Simulation summary

With DFT-r2SCAN, we obtain for As<sub>2</sub>HfSi<sub>2</sub>Ti [P4mm] a bare plasma frequency ω<sub>pl</sub> of 4.72 eV, a v<sub>F</sub>,rms of 6.73 ×10⁵ m/s, an interconnect figure of merit ρλ of 15.5 ×10⁻¹⁶ Ω m², a lowest free-carrier plasma energy of 2.48 eV, a ħω_p (max) of 5.51 eV and a resistivity scaling figure of merit ρλ for the best axis of 11.6 ×10⁻¹⁶ Ω m².

With linear response in r²SCAN, we obtain for MgZnGa2 [P4/mmm] a λ<sub>ep</sub> (r2SCAN) of 0.72.

With rVV10+SOC, we obtain for CsY2TlSe4 [P-6m2] a lowest zone-center optical phonon frequency (negative if imaginary) of 36.56 cm^-1.

With DFT-HSE06, we obtain for Be<sub>11</sub>CaSe<sub>12</sub> [P-31m] an E<sub>form</sub> of -0.48 eV/atom.

With DFT-r2SCAN, we obtain for H<sub>6</sub>Ni<sub>2</sub>Pa [P6/mmm] a (ρλ)_max (worst transport axis) of 34.1 ×10⁻¹⁶ Ω m² and a current spin polarization of -5 %.

Calculations on the point defect N<sub>Te</sub> in AgIn<sub>2</sub>SbTe<sub>2</sub> [Cmc2<sub>1</sub>] (at the allowed chemical potentials that minimize its formation energy) with r²SCAN+rVV10 with HSE06 band edges yield a defect formation energy ΔH<sub>D</sub>,q (q = 0, E<sub>F</sub> = E<sub>V</sub>) of 2.47 eV and a defect formation energy ΔH<sub>D</sub>,q (q = -1, E<sub>F</sub> = E<sub>V</sub>) of 2.54 eV.

With DFT-r2SCAN, we obtain for AlCo<sub>2</sub>Zn [P4/mmm] a n(Co 3d) per atom summed over filled states of 8.1, a barycentre of the filled part of the Co 3d band referenced to the Fermi energy of -1.72 eV, a n(Zn 3d) per atom summed over filled states of 9.9, a barycentre of the filled part of the Zn 3d band referenced to the Fermi energy of -7.24 eV, a n(Al 3p) per atom summed over filled states of 2.6 and a barycentre of the filled part of the Al 3p band referenced to the Fermi energy of -4.04 eV.

With HSE06 + SOC, we obtain for p-type conduction in Cu<sub>3</sub>Sb<sub>4</sub>Y<sub>3</sub> [I-43d] a (PF/τ)_max (300 K) of 9.2 ×10¹⁰ W/(m K² s), a (PF/τ)_max (600 K) of 23 ×10¹⁰ W/(m K² s) and a (PF/τ)_max (900 K) of 38 ×10¹⁰ W/(m K² s).

With DFT-HSE06, we obtain for S migration by the interstitial mechanism in SiGe [F-43m] (ordered zinc-blende, charge 0) (remark: The program warned of excitonic_instability at the lowest form or on the highest hop, so an electronic state may not be the lowest; At the highest saddle the closed shell isn't the lowest electronic state) a barrier to long-range migration in three dimensions of 1.82 eV.

With DFT-r2SCAN, we obtain for Ca7H12Cl2 [P-6] (remark: signs depend on the cell's orientation) a Pockels tensor component r<sub>22</sub> of 0.10 pm/V and a Pockels tensor component r<sub>11</sub> of -0.06 pm/V.

With DFT-r2SCAN, we obtain for Co<sub>2</sub>CrV [P4/mmm] a bare plasma frequency ω<sub>pl</sub> of 4.20 eV, a v<sub>F</sub>,rms of 3.51 ×10⁵ m/s, an interconnect figure of merit ρλ of 10.4 ×10⁻¹⁶ Ω m², a lowest free-carrier plasma energy of 4.12 eV, a ħω_p (max) of 4.36 eV and a resistivity scaling figure of merit ρλ for the best axis of 9.83 ×10⁻¹⁶ Ω m².

With r²SCAN+rVV10, we obtain for Br<sub>4</sub>KLiRb<sub>2</sub> [Imma] an E<sub>form</sub> of -1.86 eV/atom.

Calculations on IrTi<sub>2</sub> [I4/mmm] with DFT-HSE06 yield an E<sub>form</sub> of -0.85 eV/atom.

Calculations on Ba<sub>4</sub>O<sub>8</sub>SnW [P4/mmm] with MACE-MPA-0 (machine-learned potential) yield a stiffness matrix element C44 of 43.27 GPa, a ν (Hill average) of 0.276, a v<sub>L</sub> (polycrystal) of 4.758 km/s, a shear sound speed (polycrystalline) of 2.646 km/s and an elastic-constant Debye temperature T<sub>D</sub> of 342.1 K.

With DFT-HSE06, we obtain for PdSiTi [P6<sub>3</sub>mc] a lowest zone-center optical phonon frequency (negative if imaginary) of 115.8 cm^-1.

With DFT-r2SCAN, we obtain for Fe<sub>2</sub>MnSi [Fm-3m] a phonon frequency ω of the mode with the highest Raman intensity of 295 cm^-1.

With PBEsol+DMFT, we obtain for manganese diboride [P6/mmm] (lattice parameters set to NbB<sub>2</sub> values) a largest long-lived d-shell local moment in the paramagnetic state of 2.880 μ_B and a max. d-shell μ<sub>inst</sub> of 3.242 μ_B.

Calculations on O<sub>5</sub>Ti<sub>2</sub>V [Cmcm] with r²SCAN+U yield an atomic volume of 11.6 A^3/atom.

With DFT-r2SCAN, we obtain for BaFe<sub>2</sub>P<sub>4</sub> [I4/mmm] an atomic volume of 17.8 A^3/atom.

Calculations on Ag2SnCl4 [I41/amd] with r²SCAN+rVV10 shifted to the HSE06 gap yield an optical absorption edge at 1 μm⁻¹ (direct transitions only) of 3.46 eV, a theoretical absorption edge offset above E<sub>g</sub> of 0.57 eV, an optical absorption edge at 10 μm⁻¹ (direct transitions only) of 3.74 eV, a 589 nm absorption coefficient due to k-conserving transitions of 0.00 per μm and a η<sub>max</sub> of an ideal 0.5 μm thick solar cell (direct transitions only) of 1.2 %.

With r²SCAN + SOC, we obtain for holes in Rb2SnI6 [Fm-3m] (remark: The undoped crystal's own electrons and holes change the coefficient by 10 μV/K or more up to 10¹⁹ per cm³ at 300 K, up to 10²⁰ at 600 K and up to 10²⁰ at 900 K, and the second set's often at heavier doping and lower temperature too. Those values, of which some even have their sign reversed, hang on the gap, and on giving electrons and holes the same relaxation time. r2SCAN usually makes a gap too narrow. HSE06 gives these bands a gap of 0.56 eV) a (PF/τ)_max (300 K) of 8.7 ×10¹⁰ W/(m K² s), a (PF/τ)_max (600 K) of 24 ×10¹⁰ W/(m K² s) and a (PF/τ)_max (900 K) of 32 ×10¹⁰ W/(m K² s).

Calculations on AsBi<sub>2</sub>HO<sub>6</sub> [Cm] with DFT-r2SCAN yield a n(Bi 6s) per atom summed over filled states of 1.8, a Bi 6s-band center vs. VBM (occupied states) of -8.29 eV, a n(Bi 6p) per atom summed over filled states of 1.3, a Bi 6p-band center vs. VBM (occupied states) of -3.58 eV, a n(H 1s) per atom summed over filled states of 0.3 and a H 1s-band center vs. VBM (occupied states) of -5.20 eV.

With r²SCAN+rVV10, we obtain for LiSbSn<sub>2</sub>Te<sub>4</sub> [P2/m] an imaginary part of the interband dielectric function at 0.5 eV of 35, an imaginary part of the interband dielectric function at 0.75 eV of 44, an imaginary part of the interband dielectric function at 1 eV of 66, an imaginary part of the interband dielectric function at 1.25 eV of 58, an imaginary part of the interband dielectric function at 1.5 eV of 45 and an imaginary part of the interband dielectric function at 2 eV of 26.

Calculations on CoGaIr<sub>2</sub> [Fm-3m] with r²SCAN + SOC yield a m<sub>orb</sub>(Ir) for M ∥ a of 0.021 μ_B and a m<sub>orb</sub>(Co) for M ∥ a of 0.089 μ_B.

With DFT-r2SCAN, we obtain for AlGa<sub>12</sub>Zn<sub>7</sub> [R-3] an imaginary part of the interband dielectric function at 0.5 eV of 241, an imaginary part of the interband dielectric function at 0.75 eV of 147, an imaginary part of the interband dielectric function at 1 eV of 94, an imaginary part of the interband dielectric function at 1.25 eV of 70, an imaginary part of the interband dielectric function at 1.5 eV of 53 and an imaginary part of the interband dielectric function at 2 eV of 29.

Calculations on the point defect Mg<sub>In</sub> in In<sub>2</sub>Li<sub>2</sub>Se<sub>6</sub>Si [Cc] (Wyckoff position 4a (0.02, 0.4, 0.31)) with DFT-HSE06 yield a (+1/-1) level relative to the valence band maximum of 0.64 eV and a (+1/-1) level's depth below the conduction band minimum of 1.81 eV.

With r²SCAN+rVV10, we obtain for AcCl<sub>6</sub>NaRb<sub>2</sub> [P2<sub>1</sub>/c] a Bader volume averaged over Rb sites of 28.7 Å3, a Bader volume averaged over Na sites of 9.1 Å3, a Bader volume averaged over Ac sites of 24.1 Å3 and a Bader volume averaged over Cl sites of 37.3 Å3.

With DFT-r2SCAN, we obtain for La<sub>6</sub>O<sub>12</sub>Tc [R-3] a D<sub>calc</sub> of 6.15 g/cc, an energy relative to competing phases of 6 meV atom⁻¹ and an E<sub>coh</sub> per atom of 6.64 eV/atom.

With DFT-HSE06, we obtain for Lu on Si's site in amorphous SiO2 (mean over sites) (remark: this method failed its lab check; a learned potential made the glass; HSE06 spreads holes too much in silica) a (0/-1) level relative to the valence band maximum of 1.98 eV and a (0/-1) level's depth below the conduction band minimum of 5.51 eV.

Calculations on AuGa [Pnma] with DFT-r2SCAN yield an atomic volume of 17.7 A^3/atom. As measured, AuGa (Pnma) has a volume of 17.14 Å³/atom (diffraction).

Calculations on Ge<sub>5</sub>Li<sub>4</sub>O<sub>12</sub> [P-1] with r²SCAN + SOC yield a hole-band spin splitting of 0.00 meV, a spin-splitting parameter α of the valence band of 0.00 eV Å, an energy separation of the spin-split conduction bands of 0.00 meV and a SOC-induced spin-splitting parameter α (conduction band) of 0.00 eV Å.

Calculations on AuSiSr<sub>2</sub> [Amm2] with DFT-r2SCAN yield a theoretical bandgap of 0.00 eV.